Simulation summary

With PET-MAD-S 1.6 (machine-learned potential), we obtain for HgNi (space group Pm-3m, cubic) (-2.25% biaxial (001) strain at constant perpendicular cell length) a lowest optical phonon frequency at Γ (imaginary shown as negative) of 195.1 cm^-1.
Calculations on Ra2ZnBi2 (space group Ibam, orthorhombic) with r2SCAN+rVV10 yield a per-atom electron population of the occupied Zn(3d) states of 10, a VBM-referenced center of mass of the occupied Zn 3d partial DOS of -7.23 eV, a per-atom electron population of the occupied Bi(6s) states of 1.9, a VBM-referenced center of mass of the occupied Bi 6s partial DOS of -10.11 eV, a per-atom electron population of the occupied Bi(6p) states of 4.8 and a VBM-referenced center of mass of the occupied Bi 6p partial DOS of -1.49 eV.
Calculations on Ta-site Mo in TaWSi (space group Pnma, orthorhombic) (substituted fraction x = 1/8) with LDA (remark: doubtful: it includes the strain energy of another functional's geometry) yield a ΔE_sub of 0.71 eV.
With PBEsol, we obtain for LaMgGa (space group P-62m, hexagonal) a calculated VBM–CBM gap of 0.00 eV.
Calculations on melt-quenched amorphous Sb35Se65 (at.%) with r2SCAN+rVV10 yield a harmonic vibrational heat capacity per unit mass at 500 K of 0.262 J/g·K and a harmonic vibrational heat capacity per unit mass at 600 K of 0.263 J/g·K.
Calculations on V4GaSn (space group P4/mmm, tetragonal) with r²SCAN yield a per-atom electron population of the occupied Sn(5s) states of 1.4, a centre of gravity of the occupied Sn 5s states with respect to the Fermi energy of -8.27 eV, a per-atom electron population of the occupied Sn(5p) states of 3.0 and a centre of gravity of the occupied Sn 5p states with respect to the Fermi energy of -3.54 eV.
Calculations on Rb2VCl6 (space group Immm, orthorhombic) with r2SCAN+U+rVV10 yield an energy above the ground-state hull of 0.0 meV per atom and a mass per unit volume of 3.07 g/cm^3.
With r2SCAN+rVV10, we obtain for C7H6N4S (space group P-1, triclinic) (remark: without LO-TO splitting) a highest optical phonon frequency at Γ of 3137 cm^-1.
Calculations on hexagonal-diamond Ge (space group P6_3/mmc, hexagonal) (applied [0001]–[11-20] shear of +3%) with GFN1-xTB (tight binding) yield a lowest optical phonon frequency at Γ (imaginary shown as negative) of 48.62 cm^-1.
With HSE06, we obtain for Tl2BiNpO6 (space group Fm-3m, cubic) a calculated Eg (direct) of 1.96 eV, a calculated band gap with SOC of 1.48 eV and a calculated smallest direct gap including spin–orbit coupling (SOC) of 1.57 eV.
Calculations on YIn5O9 (space group Cm, monoclinic) with r²SCAN yield a formation energy from the elements of -2.13 eV atom⁻¹.
With PBEsol, we obtain for TiAg (space group P-6m2) (1 + 1 superlattice) a cell volume per atom of 16.4 Å³ per atom. In the lab, TiAg (P4/mmm) shows a volume of 17.17 Å³/atom (diffraction).
Calculations on an ultrathin sheet of GeBiSbTe4 (isotropic in-plane strain of +1.2%) with LDA (remark: doubtful) yield a valence band maximum below the vacuum level of 5.43 eV.
With r2SCAN+rVV10 with HSE06 band edges, we obtain for the t-ZrO2(100)/Nd2O2S(0001) interface (remark: 4f levels left out) a ΔEv (ZrO2 relative to Nd2O2S) of -1.31 eV and a ΔEc (ZrO2 relative to Nd2O2S) of 0.49 eV.
With HSE06, we obtain for stannite-type Cu2ZnGeS4 (-1.5% biaxial strain parallel to (001)) (remark: without LO-TO splitting) a highest optical phonon frequency at Γ of 396 cm^-1.
Calculations on Mn3V3O8 (space group C2/m, monoclinic) with r²SCAN yield a largest site-resolved magnetic moment of 3.89 μB, a magnetisation μ0M of 0.31 T and an energy change from FM to the most stable non-FM ordering of -44 meV per magnetic atom.